At the r2SCAN+rVV10 level, GaAlSb<sub>2</sub> [I-42d] shows a volume V at T = 300 K of 29.00 A^3/atom, a density ρ at T = 300 K of 4.87 g/cm³, a static-lattice bulk modulus of 57 GPa, a modulus of hydrostatic compression at a temperature of 0 K of 56 GPa, a modulus of hydrostatic compression at a temperature of 300 K of 55 GPa and an isobaric heat capacity at 300 K of 93.2 J/(mol K).

According to DFT-r2SCAN, geikielite (MgTiO3) [R-3] has a volume V at T = 300 K of 10.36 A^3/atom, a density ρ at T = 300 K of 3.85 g/cm³, a static-lattice bulk modulus of 177 GPa, a modulus of hydrostatic compression at a temperature of 0 K of 171 GPa, a modulus of hydrostatic compression at a temperature of 300 K of 168 GPa and an isobaric heat capacity at 300 K of 92.5 J/(mol K). In the lab, it shows a volume of 10.25 Å³/atom (diffraction), a density of 3.91 g/cm³ (298 K), a bulk modulus of 161 GPa (single crystal, high-pressure single-crystal X-ray diffraction) and a heat capacity of 91.19 J/(mol K) (298 K).

At the DFT-r2SCAN level, Ba<sub>3</sub>Si<sub>4</sub> [P4<sub>2</sub>/mnm] shows a volume V at T = 300 K of 31.76 A^3/atom, a density ρ at T = 300 K of 3.92 g/cm³, a static-lattice bulk modulus of 35 GPa, a modulus of hydrostatic compression at a temperature of 0 K of 35 GPa, a modulus of hydrostatic compression at a temperature of 300 K of 34 GPa and an isobaric heat capacity at 300 K of 165.2 J/(mol K).

According to DFT-r2SCAN, rutile GeO2 [P42/mnm] has a volume V at T = 300 K of 9.40 A^3/atom, a density ρ at T = 300 K of 6.16 g/cm³, a static-lattice bulk modulus of 244 GPa, a modulus of hydrostatic compression at a temperature of 0 K of 235 GPa, a modulus of hydrostatic compression at a temperature of 300 K of 232 GPa and an isobaric heat capacity at 300 K of 51.3 J/(mol K). Experiment gives it a volume of 9.20 Å³/atom (diffraction), a density of 6.239 g/cm³ (tetragonal, 298 K), a bulk modulus of 265 GPa (rutile, single crystal, isothermal, K' assumed 4, diamond anvil cell XRD) and a heat capacity of 50.166 J/(mol K) (tetragonal, 298 K).

According to DFT-r2SCAN, InGaO<sub>3</sub> [R-3] has a volume V at T = 300 K of 11.24 A^3/atom, a density ρ at T = 300 K of 6.87 g/cm³, a static-lattice bulk modulus of 200 GPa, a modulus of hydrostatic compression at a temperature of 0 K of 195 GPa, a modulus of hydrostatic compression at a temperature of 300 K of 193 GPa and an isobaric heat capacity at 300 K of 97.5 J/(mol K). In experiments on InGaO3 (P63/mmc), the volume is 11.42 Å³/atom (diffraction).

According to DFT-r2SCAN, Zn5Se4S [R3m] has a volume V at T = 300 K of 22.27 A^3/atom, a density ρ at T = 300 K of 5.03 g/cm³, a static-lattice bulk modulus of 68 GPa, a modulus of hydrostatic compression at a temperature of 0 K of 66 GPa, a modulus of hydrostatic compression at a temperature of 300 K of 65 GPa and an isobaric heat capacity at 300 K of 236 J/(mol K).

At the r2SCAN+rVV10 level, 2H-WS2 [P63/mmc] shows a volume V at T = 300 K of 18.26 A^3/atom, a density ρ at T = 300 K of 7.52 g/cm³, a static-lattice bulk modulus of 41 GPa, a modulus of hydrostatic compression at a temperature of 0 K of 40 GPa, a modulus of hydrostatic compression at a temperature of 300 K of 38 GPa and an isobaric heat capacity at 300 K of 63.3 J/(mol K). Measurements on it find a volume of 17.68 Å³/atom (diffraction), a density of 7.5 g/cm³ (hexagonal, 298 K), a bulk modulus of 61 GPa and a heat capacity of 15.188 cal/(mol K) (298 K).

At the DFT-r2SCAN level, wurtzite-derived Zn<sub>3</sub>WN<sub>4</sub> shows a volume V at T = 300 K of 12.29 A^3/atom, a density ρ at T = 300 K of 7.37 g/cm³, a static-lattice bulk modulus of 162 GPa, a modulus of hydrostatic compression at a temperature of 0 K of 158 GPa, a modulus of hydrostatic compression at a temperature of 300 K of 156 GPa and an isobaric heat capacity at 300 K of 151.2 J/(mol K).

According to r2SCAN+rVV10, Al<sub>4</sub>Sb<sub>3</sub>As [P-43m] has a volume V at T = 300 K of 27.64 A^3/atom, a density ρ at T = 300 K of 4.12 g/cm³, a static-lattice bulk modulus of 61 GPa, a modulus of hydrostatic compression at a temperature of 0 K of 60 GPa, a modulus of hydrostatic compression at a temperature of 300 K of 60 GPa and an isobaric heat capacity at 300 K of 180.8 J/(mol K).

According to r2SCAN+rVV10, Zn<sub>4</sub>Te<sub>3</sub>Se [P-43m] has a volume V at T = 300 K of 26.88 A^3/atom, a density ρ at T = 300 K of 5.58 g/cm³, a static-lattice bulk modulus of 56 GPa, a modulus of hydrostatic compression at a temperature of 0 K of 55 GPa, a modulus of hydrostatic compression at a temperature of 300 K of 54 GPa and an isobaric heat capacity at 300 K of 192.8 J/(mol K).

According to DFT-r2SCAN, LaMn<sub>4</sub>Al<sub>8</sub> [I4/mmm] has a volume V at T = 300 K of 16.45 A^3/atom, a density ρ at T = 300 K of 4.46 g/cm³, a static-lattice bulk modulus of 84 GPa, a modulus of hydrostatic compression at a temperature of 0 K of 82 GPa, a modulus of hydrostatic compression at a temperature of 300 K of 79 GPa and an isobaric heat capacity at 300 K of 303 J/(mol K).